* rhombohedral KZn4AsP2 (R-3m, #166): r²SCAN hole effective mass m_h* in the (001) plane 0.37 m_0, hole effective mass along c 4.6 m_0
* rhombohedral Ti3N(11-23) surface (R-3c, #167): r²SCAN r²SCAN adsorption energy of H -1.53 eV
* orthorhombic Ba4In3Ge (Pmm2, #25): r²SCAN bulk modulus B_0 25 GPa
* tetragonal Ag2HgSiTe4 (I-42m, #121): Boltzmann equation in r2SCAN+rVV10 relative coherence contribution to the lattice thermal conductivity at room temperature (dispersion-corrected r2SCAN) 21.75 %, lattice thermal conductivity anisotropy ratio κ_max/κ_min at room temperature (BTE, r2SCAN) 1.33, κ_lat along the lowest-conductivity axis (T = 300 K, BTE, r²SCAN) 0.38 W m-1 K-1, r2SCAN+vdW average phonon linewidth-to-frequency ratio at room temperature 7.0 %, direction-averaged lattice contribution to the thermal conductivity at room temperature from Boltzmann transport theory at the r2SCAN level 0.47 W m-1 K-1
* triclinic In2O(PO4) (P-1, #2), V_P center, growth conditions giving the lowest defect formation energy: r2SCAN with HSE06 band edges defect formation energy at mid-gap 7.23 eV
* rhombohedral Lu2RuNi3 (R-3m, #166): HSE06 lowest optical phonon frequency at Γ (imaginary shown as negative) 94.12 cm⁻¹
* WS2(0001) grown on MgO2H2(0001): r2SCAN+rVV10 work of interfacial separation 0.318 J m⁻², smallest cross-interface atomic separation 2.77 angstrom, dipole potential step across the interface 0.365 eV
* tetragonal LaPt3Ga4 (P4/mmm, #123): r²SCAN bulk modulus B_0 128 GPa
* triclinic RbNa5Be8O11 (P-1, #2): r²SCAN electron effective mass 0.58 m_0
* orthorhombic Nd3OsO7 (Cmcm, #63): r²SCAN Neel point ignoring 4f magnetism 52 K, T_MF (4f moments excluded) 227 K, Curie–Weiss temperature excluding 4f moments -210 K
* V14MoIr (P4/mmm): r²SCAN Poisson's ratio 0.39, calculated density 7.77 g/cc, B 201 GPa
* double perovskite Ba2MgWO6 (Fm-3m, #225): r2SCAN, corrected for spin-orbit coupling formation energy from the elements -3.00 eV per atom
* tetragonal ZrTiCr2Ge2 (P4/nmm, #129): PBEsol+DMFT at 600 K with a fixed double counting, paramagnetic DMFT spectral gap in the paramagnetic state 0.0 eV, m*/m_band (DMFT) 2.32, Sommerfeld coefficient γ per formula unit from DMFT 41.7 mJ/(mol K²), DMFT local moment μ_loc (instantaneous) 2.52 μ_B, long-lived local magnetic moment (DMFT) 1.47 μ_B
* tetragonal TiCl4 (I-42m, #121): LMBJ calculated direct band gap 4.157 eV
* monoclinic Ac2HgOsO8 (C2/m, #12), 189Os Mössbauer spectrum: r²SCAN Os isomer shift relative to a ¹⁸⁹Ir source -2.63 mm/s
* orthorhombic ZnPbHg2SeTe3 (Pmm2, #25): r²SCAN lowest optical phonon frequency at Γ (imaginary shown as negative) -36.88 cm⁻¹
* orthorhombic Al7CrTa16O48 (Cmmm, #65): r²SCAN formation energy from the elements -3.04 eV per atom
* cubic LaYAuGa (F-43m, #216): r²SCAN number of electrons in occupied 5d states per La atom 2.3, E_F-referenced center of mass of the occupied La 5d partial DOS -2.51 eV, number of electrons in occupied 4f states per La atom 0.2, E_F-referenced center of mass of the occupied La 4f partial DOS -1.70 eV, number of electrons in occupied 4d states per Y atom 1.8, E_F-referenced center of mass of the occupied Y 4d partial DOS -2.36 eV
* InAlPb2 (P4/mmm): PBEsol lowest optical phonon frequency at Γ (imaginary shown as negative) 39.70 cm⁻¹
* Rh2CdIn (Fm-3m): r²SCAN lightness in the CIE L*a*b* color space 79, CIELAB a* 2, b* value 4, C* 5
* monoclinic HfTiTe4 (P2/m, #10), at a pressure of 1.5 GPa: r²SCAN DOS within ~0.2 eV of E_F 0.324 states/eV per atom
* ScNiSi/6H-SiC(0001) metal-semiconductor junction: r2SCAN with HSE06 band edges (remark: this method failed its lab check) barrier height Φ_Bn 0.77 eV, barrier height Φ_Bp 2.14 eV
* monoclinic Au6InGe2 (C2/m, #12): r²SCAN formation energy from the elements 0.01 eV per atom
* tetragonal Ni15PtGe4 (P4/mmm, #123): r²SCAN Pt local moment 0.34 μ_B
* zinc-blende HgSe, ε_[111] = -0.5%, uniaxial: PBEsol+D3(BJ) atomic volume 28.1 Å³/atom [measured: unstrained HgSe (F-43m): volume = 27.98 Å³/atom (diffraction)]
* cubic Ir3Ge7 (Im-3m, #229), dilute As solute: r²SCAN (remark: it replaces Ge; with a chemical potential of 0.0 eV for the replaced atom) dissolution energy from the elemental solute 0.45 eV
* LaSc2Cu9 (P63/mmc): r²SCAN EFG V_zz (La) 8.03 ×10²¹ V/m², η_Q(La) 0.00, magnitude of C_Q(La) 40.0 MHz, highest zero-field quadrupole resonance frequency of the La nuclei 8.58 MHz
* rhombohedral CaGa4P4S (R3m, #160): LDA hole effective mass (harmonic mean over directions) 0.267 m_0
* orthorhombic AgInSnS4 (Imma, #74), electrons: HSE06 with spin–orbit coupling Seebeck coefficient at room temperature and a carrier concentration of 1e+18 cm⁻³ -281 μV/K, Seebeck coefficient at room temperature and a carrier concentration of 1e+19 cm⁻³ -112 μV/K, Seebeck coefficient at room temperature and a carrier concentration of 1e+20 cm⁻³ -40 μV/K
* Fm-3m RbCl(100) on P-421m AgYTe2(100): r2SCAN+rVV10 work of interfacial separation 0.127 J m⁻², smallest cross-interface atomic separation 3.62 angstrom, dipole potential step across the interface -0.0779 eV
* GaSiAsS (P3m1), at 600 K: r2SCAN+rVV10 phonon frequency below which 50% of the heat is carried 71 cm⁻¹, phonon frequency below which 90% of the heat is carried 132 cm⁻¹
* Ti7Nb3, (100) film, about 13 Å thick (on the ordered crystal's own axes): PBEsol E_vac − E_F 3.82 eV